According to DFT (PBEsol), HfTi3Mo2Pt2 (space group I4mm) (+2.4% biaxial strain in the (110) plane) has an electronic density of states near the Fermi level (within about 0.2 eV) of 0.640 states/eV per atom, a strain energy per atom of 14.31 meV atom⁻¹ and an avg. in-plane stress (+ = tension) of 6.101 GPa. According to r2SCAN meta-GGA, Ca2Au3Ga (space group Fmmm) has a bare intraband plasma frequency ħω_p of 5.07 eV, a lowest of the three principal unscreened plasma energies of 5.01 eV, an energy of the lowest plasmon mode of 11.32 eV, a −ε_1/ε_2 at 633 nm of 1.1, a solar absorptance α_s (opaque) of 32 % and a fraction of daylight transmitted by a 10-nm-thick film of 45 %. According to r²SCAN+rVV10, Na4EuSi2Po6 (space group C2) has an E above hull of 6 meV atom⁻¹, a cohesive energy of 3.11 eV atom⁻¹, a volumetric mass density of 6.01 g/cm³ and a heat of formation with spin-orbit effects included of -0.624 eV atom⁻¹. At the CAM-B3LYP level, Cu2ZnSiS4 (space group Pmn2_1) (on the r2SCAN structure) shows a calculated energy gap of 5.52 eV. Experiment gives it a band gap of 3.04 eV (orthorhombic, wurtzite-derived). According to r²SCAN+rVV10, tetragonal AlInAs2(100) [zincblende (110)] with a cubic bismuth stannate (110) overlayer has a work of separation of 0.88 J/m^2 and a shortest interatomic distance across the interface of 1.74 angstrom. At the HSE06 hybrid DFT level, electron carriers in PrSF (space group P4/nmm) shows a S at carrier concentration 1e+18 cm⁻³ and T = 600 K of -473 uV/K, a S at carrier concentration 1e+19 cm⁻³ and T = 600 K of -278 uV/K and a S at carrier concentration 1e+20 cm⁻³ and T = 600 K of -109 uV/K. According to r2SCAN meta-GGA, Hf6GeSb2 (space group P-62m) has a reflectivity at 450 nm of 47 %, a reflectivity at 550 nm of 61 %, a reflectivity at 633 nm of 61 % and a reflectivity at 650 nm of 61 %. According to r2SCAN meta-GGA, ScAu2Al2 (space group I4/mmm) has a L* of 79, a CIELAB a* of -1, a CIELAB b* of -2 and a C* of 2. At the HSE06 hybrid DFT level, Ba4CuIr2O9 (space group P1) shows a calculated lowest direct bandgap of 1.51 eV and a calculated band-gap energy (incl. SOC) of 1.60 eV. According to r²SCAN and r²SCAN+rVV10, ZnInF3 (space group Cmcm) has a high-frequency relative permittivity of 39.1, a refractive index of 6.26, a refractive index anisotropy (Δn) of 8.656, an electronic zero-frequency reflectivity R(0) of 0.525, a clamped-ion polarisability of 16.0 Å³ per formula unit and a highest polar LO phonon frequency of 455 cm^-1. According to r²SCAN+U, NaGaUCl6 (space group P-31c) has a m_e* in the ab plane of 30 m₀ and an effective electron mass in the c direction of 25 m₀. According to r2SCAN meta-GGA, Cr4Ga2CN (space group P-3m1) has an avg. Bader charge (Cr) of 1.02 e, an avg. Bader charge (Ga) of -0.48 e, an avg. Bader charge (C) of -1.54 e and an avg. Bader charge (N) of -1.59 e. At the r2SCAN meta-GGA level, TiRhCuZn (space group F-43m) shows an absorption cross section per particle volume (C_abs/V) for a small sphere immersed in water, 400 to 700 nm of 11 μm²/μm³ and an absorption cross section per particle volume (C_abs/V) for a small sphere immersed in water, 700 to 1350 nm of 6.3 μm²/μm³. At the r²SCAN+U level, MgCrV(PO4)2F2 (space group P-1) shows an electron mass parallel to the b-axis of 1.1 m₀. According to r²SCAN+rVV10 with HSE06 band edges, a Se monovacancy in ZnIn2TeSe3 (space group P1) (site 1a at 0.65 0.62 0.75) (remark: further charges may be stable) has a (2+/0) CTL above the VBM of 0.23 eV, a (2+/0) CTL below the CBM of 1.43 eV, a (0/2−) CTL above the VBM of 1.65 eV and a (0/2−) CTL below the CBM of 0.01 eV. According to r²SCAN with HSE06 band edges, P-site O in pyrite-type PtP2 (remark: further charges may be stable) has a (+/0) CTL above the VBM of 0.86 eV, a (+/0) CTL below the CBM of 0.82 eV, a (0/−) CTL above the VBM of 1.14 eV and a (0/−) CTL below the CBM of 0.54 eV. At the r2SCAN meta-GGA level, the (110) surface of CaRh2Si (space group Pnma) shows a surface energy per unit area of 1.30 J/m^2. According to r2SCAN meta-GGA, Ba2Pd4Sn3 (space group Cmce) has a ⟨V_Bader⟩(Ba) of 24.8 Å3, a ⟨V_Bader⟩(Pd) of 22.3 Å3 and a ⟨V_Bader⟩(Sn) of 23.7 Å3. According to HSE06 hybrid DFT, a (010)-oriented Nd2Co(SO4)2(TeO3)2 surface (space group P-1) (outermost layer O, subsurface O and O, from the bulk band edges) (remark: 4f levels left out) has a surface electron affinity (EA) of 2.67 eV. At the r²SCAN with spin–orbit coupling level, TaNiAs (space group Pnma) (remark: The undoped crystal's own electrons and holes change the coefficient by 10 μV/K or more up to 10²¹ per cm³ at 300 K, up to 10²¹ at 600 K and up to 10²¹ at 900 K, and the second set's often at heavier doping and lower temperature too. Those values hang on the overlap, and on giving electrons and holes the same relaxation time. r2SCAN can close a real gap. HSE06 gives these bands no gap) shows an intrinsic Seebeck coefficient at 300 K with DOS scattering of -14 uV/K, an intrinsic Seebeck coefficient at 600 K with DOS scattering of -10 uV/K and an intrinsic Seebeck coefficient at 900 K with DOS scattering of -7 uV/K. At the r2SCAN meta-GGA level, C2N2Se (space group Pbca) (remark: doubtful: the result may have an error that comes from the set-up or the analysis) shows an electron effective mass of 1.40 m₀. At the PBEsol+U level, ZnCd2Se3 (space group P3m1) (-3% uniaxial strain along [0001]) shows a calculated E_g^dir of 0.700 eV. When unstrained ZnCd2Se3 (alloy, P63mc) is measured, the band gap is 1.99 eV (295 K, photoluminescence). According to r²SCAN+rVV10, Cu2PF (space group C2/m) has a volumetric mass density of 5.67 g/cm³, an energy above the convex hull of competing phases of 106 meV atom⁻¹, a cohesive energy of 3.99 eV atom⁻¹ and a N(E_F) of 0.26 per eV per atom. At the HSE06 with spin–orbit coupling level, BeP2 (space group P2_1/c) shows an intrinsic conductivity per unit relaxation time (σ/τ) along the best-conducting principal axis at T = 900 K of 0.00058 ×10¹⁸ per Ω m s, a σ_2/τ (undoped, 900 K) of 0.00014 ×10¹⁸ per Ω m s and an electrical conductivity divided by relaxation time (undoped, third-best conducting axis, 900 K) of 5.3e-05 ×10¹⁸ per Ω m s.